First-principles data

| Crystal | Symmetry | Theory | Remark | Result | experiment |
|---|---|---|---|---|---|
| GaWCl₈ | Cmcm | r2SCAN+U+rVV10 | the magnetic order is undecided | largest atomic moment 0.60 μB; magnetisation 0.04 T; lead of parallel spins over the best other order 0.0 meV per magnetic atom | - |
| EuCuScS3 | Cmcm | r2SCAN+rVV10 | - | density 5.15 g/cm³; cohesive energy 5.21 eV/atom | - |
| LiPdTe | P4/nmm | r2SCAN+rVV10 | - | shear modulus 15.8 GPa; Young's modulus 42.9 GPa | - |
| LuCuS2 | P3m1 | PBEsol | - | formation energy -1.4 eV per atom | - |
| CsAuTe | Pmma | HSE06 | - | calculated least direct gap 1.78 eV | - |
| Li₄I₃Cl | Pm3̄m | PBE | - | elastic Debye temperature 213.2 K | - |
| B₂AlN₃ | I4̄m2 | PET-OMAD-S (machine-learned potential) | - | volume 7 Å³ per atom | - |
| AlTi | P63/mmc | r2SCAN | - | density of states within about 0.2 eV of the Fermi level 1.064 states/eV per atom; mean Fermi velocity 3.236 10⁵ m/s; shear modulus (Hill average) 53.21 GPa; Young's modulus (Hill average) 138.0 GPa; elastic constant C11 149.8 GPa; elastic constant C12 92.66 GPa | AlTi (P4/mmm): Young's modulus = 176 GPa; AlTi (γ, P4/mmm): shear modulus = 70.1 GPa |
| CuNiF₄ | I4₁md | r2SCAN | - | density 4.97 g/cm³; energy above competing phases 14 meV/atom; cohesive energy 4.04 eV/atom | - |
| EuCdO₂ | R3̄m | r2SCAN | - | volume 15 Å³ per atom | - |
| La₄Co₂Fe₂O₁₁ | Pm | r2SCAN | - | volume 13 Å³ per atom | - |
| CrVO4-type aluminium orthophosphate | - | r2SCAN | - | volume 10 Å³ per atom | AlPO4 (P3221): volume = 12.88 Å³/atom (298 K, diffraction) |